First-principles data

Compound  Space group  Functional  Result  expt.
Y2Pd3CuGe4  P-4m2  r²SCAN  Y 4d contribution to N(E_F) in states per eV per Y atom 0.56; Pd 4d contribution to N(E_F) in states per eV per Pd atom 0.23; Cu 3d contribution to N(E_F) in states per eV per Cu atom 0.14; Ge 4s contribution to N(E_F) in states per eV per Ge atom 0.056; Ge 4p contribution to N(E_F) in states per eV per Ge atom 0.37  -
Cs3InP2  P-1  r2SCAN+rVV10  average volume per atom 38 Å³ per atom  volume = 38.09 Å³/atom (diffraction)